ScAsO3 in R3m, #160, neutral scandium-site vacancy (V_Sc), periodic cell with 35 atoms by DFT (PBEsol) (remark: doubtful: the moment doesn't fit the electron count, so bands are partly filled on this k-mesh) → calculated widest gap near the Fermi level 3.168 eV, calculated gap between filled and empty levels 0.000 eV
MnNiCu2 in I4/mmm, #139 by DFT (r2SCAN) → resistivity times mean free path along worst axis 10.3 ×10⁻¹⁶ Ω m², spin polarisation of current 50 %
NaPbB5O9 in P21/c, #14, bismuth atom occupying a lead lattice site (Bi_Pb) by hybrid DFT (HSE06) → transition level above valence band (+1/0) 3.93 eV, transition level below conduction band (+1/0) 2.01 eV, transition level above valence band (0/-1) 4.73 eV, transition level below conduction band (0/-1) 1.21 eV
cubic LaTe(100)/cubic YNiBi(100) interface by r2SCAN+rVV10 → shortest distance across 2.68 Å, interface dipole -0.66 eV
Nb2AlC MAX phase in P63/mmc, #194 by PBE+D3 → isotropic shear modulus 123 GPa, isotropic Young's modulus 304 GPa, isotropic Poisson's ratio 0.231, elastic constant C11 333 GPa, elastic constant C12 103 GPa, elastic constant C13 128 GPa; vs experimental value: shear modulus = 117 GPa, Young's modulus = 286 GPa, Poisson's ratio = 0.21
TaWCr4 in F-43m, #216 by DFT (r2SCAN) → net spin moment (with spin-orbit coupling) 0.00 μB per formula unit
Sc3C2Sb in P63/mmc, #194 by DFT (r2SCAN) → unscreened plasma energy of free electrons 4.64 eV, least unscreened plasma energy over polarisations 0.67 eV, lowest plasmon 13.21 eV, sunlight absorbed by an opaque piece 49 %, daylight through a 10 nm film 32 %, width of hyperbolic range 0.64 eV
CaMg2SbAs in P3m1, #156 by r2SCAN + SOC (remark: The undoped crystal's own electrons and holes change the coefficient by 10 μV/K or more up to 10¹⁸ per cm³ at 900 K, and the second set's often at heavier doping and lower temperature too. Those values hang on the gap, and on giving electrons and holes the same relaxation time. r2SCAN usually makes a gap too narrow. HSE06 gives these bands a gap of 1.36 eV) → undoped conductivity over relaxation time (a, 600 K) 0.00010 ×10¹⁸ per Ω m s, undoped conductivity over relaxation time (a, 900 K) 0.0091 ×10¹⁸ per Ω m s, undoped conductivity over relaxation time (c, 600 K) 3.2e-05 ×10¹⁸ per Ω m s, undoped conductivity over relaxation time (c, 900 K) 0.0031 ×10¹⁸ per Ω m s
Rb2Cd(SeO3)2 in R-3m, In on Cd's site by r2SCAN with HSE06 band edges → emission width at 300 K (hole capture at charge -1) 0.72 eV
Sc4Au2ZnGa in R-3m, #166 by DFT (r2SCAN) → resistivity times mean free path along worst axis 13.6 ×10⁻¹⁶ Ω m²
Cs2In3 in I4/mmm, electrons by r2SCAN + SOC (remark: The undoped crystal's own electrons and holes change the coefficient by 10 μV/K or more up to 10¹⁹ per cm³ at 300 K, up to 10¹⁹ at 600 K and up to 10²⁰ at 900 K, and the second set's often at heavier doping and lower temperature too. Those values hang on the overlap, and on giving electrons and holes the same relaxation time. r2SCAN can close a real gap. HSE06 gives these bands a gap of 0.16 eV) → Seebeck coefficient at 900 K (doping 1e+18 per cm³) -75 μV/K, Seebeck coefficient at 900 K (doping 1e+19 per cm³) -79 μV/K, Seebeck coefficient at 900 K (doping 1e+20 per cm³) -94 μV/K, Seebeck coefficient at 900 K (doping 1e+21 per cm³) -57 μV/K
SrBiO2Br (010) surface in Cmcm, #63, Br termination above Sr, from the bulk band edges by hybrid DFT (HSE06) → surface electron affinity 2.6 eV
hexagonal close-packed technetium by PBEsol, at 300 K with vibrations, on the crystal relaxed again in that → volume 14 Å³/atom; vs experimental value: volume = 14.30 Å³/atom (diffraction)
NiPd2Pt2 in I4/mmm, #139, neutral nickel-site vacancy (V_Ni), Ni-rich limit by DFT (r2SCAN) → unrelaxed formation energy 1.48 eV, change of net moment -1.2 μB
Ti2NbGe2 in P4/mbm by MACE-MPA-0 (machine-learned potential) → shear modulus (Hill average) 90.84 GPa, Young's modulus (Hill average) 228.6 GPa, elastic constant C11 306.9 GPa, elastic constant C12 107.0 GPa, elastic constant C13 100.3 GPa, elastic constant C33 213.2 GPa
a-Zr55N23W22 by DFT (r2SCAN) (remark: a learned potential made the glass) → density 8.959 g/cm³, mean coordination 11.0, mean bond length 2.915 Å, formation energy -0.568 eV/atom
orthorhombic lanthanum vanadite (100) surface, 8.2 Å thin film by DFT (r2SCAN) (remark: not the ground state) → net moment 0.4 μB/atom
SbF3 in P212121 by DFT (r2SCAN) → distance to the next valence band 0.00 eV
GeSi3O8 in P3221 by DFT (r2SCAN) → calculated band gap 5.7 eV
zinc oxysulfate in Cmcm, #63 by DFT (r2SCAN) → nearest neighbours (S–O) 1.47 Å, nearest neighbours (Zn–O) 1.90 Å
LiEuH3 in Pm-3m, #221 by DFT (r2SCAN) → rms displacement along one axis at 0 K (Li) 0.079 Å, rms displacement along one axis at 0 K (Eu) 0.038 Å, rms displacement along one axis at 0 K (H) 0.151 Å
La2Pt2Bi in P4/mbm by r2SCAN+rVV10 → shear modulus 27.8 GPa, Young's modulus 75.8 GPa, Poisson ratio 0.36, density 11.6 g/cm³, hydrostatic bulk modulus 91.5 GPa, universal anisotropy index 0.20
TaFeRuGa in F-43m, #216 by DFT (r2SCAN) → largest longitudinal e 0.36 C/m², largest longitudinal d 1.3 pC/N, largest shear d 2.2 pC/N, size of hydrostatic d 0.0 pC/N, largest longitudinal g 2.6 mV m/N, largest thickness coupling k2 0.1 %
Ag2Ga2TeS3 in C2, #5, calculated at 300 K by DFT (r2SCAN) → lattice thermal conductivity 0.64 W/(m K), isotopically pure lattice thermal conductivity 0.64 W/(m K), lattice thermal conductivity in 100 nm grains 0.55 W/(m K), lattice thermal diffusivity 0.39 mm²/s, isochoric heat capacity 1.63 MJ/(m³ K), heat capacity weighted anharmonic linewidth percent of frequency 4.4